Computed values

[r²SCAN+rVV10] FeTe (Cmc21): cell volume per atom = 27.7 Å³ per atom; vs lab value: FeTe (P63/mmc): volume 17.67 Å³/atom (diffraction)
[DFT-PBEsol] Sc2RuPd (Fm-3m, #225): cell volume per atom = 16.5 Å³ per atom
[DFT-r2SCAN] CuFe5N4 (Cmc2_1, #36): cell volume per atom = 11.0 Å³ per atom
[rev-vdW-DF2] NbPt2Se3Te3 (P3m1): cell volume per atom = 24.6 Å³ per atom
[r²SCAN+U] MnV2TeO7 (P-1, #2): cell volume per atom = 13.1 Å³ per atom; vs lab value: volume 13.02 Å³/atom (295 K, diffraction)
[DFT-r2SCAN] TaSi (Cmcm, #63): cell volume per atom = 16.1 Å³ per atom
[DFT-r2SCAN] YCoHfN3 (Pmmn): cell volume per atom = 11.5 Å³ per atom
[DFT-r2SCAN] Mn4Pt5 (I4/mmm, #139): cell volume per atom = 15.1 Å³ per atom
[DFT-HSE06] B1 HfN, -0.8% uniaxial deformation along [111]: cell volume per atom = 11.5 Å³ per atom; vs lab value: unstrained HfN (Fm-3m): volume 11.53 Å³/atom (diffraction)
[r²SCAN+rVV10] Mo2SSe2Te (P3m1, #156): cell volume per atom = 21.1 Å³ per atom
[r²SCAN+rVV10] ZnRh2O4 spinel: cell volume per atom = 10.9 Å³ per atom; vs lab value: volume 11.12 Å³/atom (diffraction)
[SevenNet-l3i5 (machine-learned potential)] YCuS2 (C2/m, #12): cell volume per atom = 20.7 Å³ per atom; vs lab value: YCuS2 (Pnma): volume 21.06 Å³/atom (diffraction)
[DFT-r2SCAN] Cu2InSe2S (Cc, #9): cell volume per atom = 21.8 Å³ per atom
[DFT-r2SCAN] KCd2Zn2P3 (R-3m, #166): cell volume per atom = 22.5 Å³ per atom
[DFT-r2SCAN] ScTiCu (P4/nmm, #129): cell volume per atom = 17.4 Å³ per atom
[DFT-r2SCAN] Ru3IrB4 (P-6m2, #187): cell volume per atom = 10.2 Å³ per atom